Computed values

Compound, Symmetry, System, Theory, Remark, Result, experiment
Pt2Ga13, P-1, -, r2SCAN, -, nearest neighbours (Pt–Ga) 2.43 Å; nearest neighbours (Ga–Ga) 2.55 Å, -
PtCuAl2, P-6m2, -, PBEsol, -, formation energy -0.44 eV per atom, -
BaPbI4, C2/m, -, r2SCAN+rVV10, -, field gradient Vzz (Ba) 3.70 ×10²¹ V/m²; field gradient's asymmetry (Ba) 0.71; quadrupole coupling size (Ba) 21.1 MHz; highest NQR line (Ba) 11.4 MHz; field gradient Vzz (Pb) 4.64 ×10²¹ V/m²; field gradient's asymmetry (Pb) 0.86, -
Ca4Zn, I4/m, -, r2SCAN, -, formation energy -0.09 eV per atom, -
La4Rh7Bi6, Im-3m, -, r2SCAN, -, states at the Fermi level per eV per atom of its element (La 5d) 0.47; states at the Fermi level per eV per atom of its element (La 4f) 0.037; states at the Fermi level per eV per atom of its element (Rh 4d) 0.81; states at the Fermi level per eV per atom of its element (Bi 6s) 0.041; states at the Fermi level per eV per atom of its element (Bi 6p) 0.34, -
La2Mn3FeSi4, P-4m2, -, r2SCAN, -, formation energy -0.59 eV per atom, -
Ag2MgScF7, Imm2, -, r2SCAN, -, electronic permittivity 2.49; refractive index 1.58; birefringence 0.017; reflectance below the gap 0.050; electronic polarisability 12.0 Å³ per formula unit; highest polar longitudinal frequency 605 cm-1, -
Ti6PdSb, Pm-3, -, HSE06, -, density of states within about 0.4 eV of the Fermi level 0.695 states/eV per atom, -
amorphous Tb0.9Ta0.1O1.37N0.15/gallium nitride, -, -, r2SCAN with hybrid band edges, a learned potential made the glass; this method failed a lab check: barrier for electrons; 4f levels left out, electron barrier 1.433 eV, -
CrSi2, P4/mmm, -, MACE-MPA-0 (machine-learned potential), not the ground state, elastic constant C44 76.92 GPa; Poisson's ratio (Hill average) 0.332; longitudinal speed of sound in a polycrystal 6.491 km/s; transverse speed of sound in a polycrystal 3.255 km/s; elastic Debye temperature 454.8 K, "CrSi2 (P6222): Poisson's ratio = 0.16 (single crystal), Debye temperature = 793 K (single crystal, from elastic constants, from the single-crystal elastic constants of Nakamura)"
K3Hg4F12, Im-3, -, r2SCAN, -, field gradient Vzz (K) -2.12 ×10²¹ V/m²; field gradient's asymmetry (K) 0.62; quadrupole coupling size (K) 3.09 MHz; highest NQR line (K) 1.64 MHz; field gradient Vzz (F) 14.3 ×10²¹ V/m²; field gradient's asymmetry (F) 0.06, -
"P21/m Pt6Si5(001) on Fm-3m Cu(110), fit 4", -, -, r2SCAN+rVV10, -, work of separation 3.00 J/m²; shortest distance across 2.29 Å; contact potential 0.574 eV, -
HoB4, P4/mbm, electrons in the conduction band, r2SCAN with spin–orbit coupling, "The undoped crystal's own electrons and holes change the coefficient by 10 μV/K or more up to 10²¹ per cm³ at 300 K, up to 10²¹ at 600 K and up to 10²¹ at 900 K, and the second set's often at heavier doping and lower temperature too. Those values, of which some even have their sign reversed, hang on the overlap, and on giving electrons and holes the same relaxation time. r2SCAN can close a real gap", highest power factor over relaxation time (300 K) 0.17 ×10¹⁰ W/(m K² s); highest power factor over relaxation time (600 K) 0.84 ×10¹⁰ W/(m K² s); highest power factor over relaxation time (900 K) 1.6 ×10¹⁰ W/(m K² s), -
KCuCl2, I-42d, under biaxial strain of +1.5% in the (001) plane, HSE06, -, computed band gap 2.98 eV, -
MgZnSn2As4, I-4, small hole polaron, r2SCAN+rVV10, no self-trapped carrier was found, trapping energy 0.00 eV, -
C11H18CdO10(010) slab, P-1, "outermost layer 4 H (out of H4O), subsurface H, CHO, O (out of H4O) and H, from the bulk band edges", HSE06, -, surface ionization energy 6.09 eV, -
Cu3SnP7, P21/m, -, HSE06, -, computed least direct gap 1.25 eV, -
Rh2CuIn, Fm-3m, -, r2SCAN, -, states at the Fermi level per eV per atom of its element (Rh 4d) 1.11; states at the Fermi level per eV per atom of its element (Cu 3d) 0.47; states at the Fermi level per eV per atom of its element (In 5s) 0.042; states at the Fermi level per eV per atom of its element (In 5p) 0.16, -
Ba6Sr7Ca16, Fm-3m, -, r2SCAN, -, nearest neighbours (Sr–Ca) 3.77 Å; nearest neighbours (Ba–Ca) 4.53 Å, -
Ti8InSb2, C2/m, -, r2SCAN, -, states at the Fermi level 0.56 per eV per atom, -
Y6CoAs2, Imm2, -, r2SCAN, -, magnetic moment 0.42 μB per atom, -
YLuCu2In4, Amm2, -, HSE06, -, formation energy -0.40 eV per atom, -
Co2Fe2Ni3, Cm, -, SevenNet-l3i5 (machine-learned potential), -, volume 10.9 Å³ per atom, -
Ca8Y, I4/mmm, -, SevenNet-0 (machine-learned potential), without LO-TO splitting, highest zone-center phonon 141 cm⁻¹, -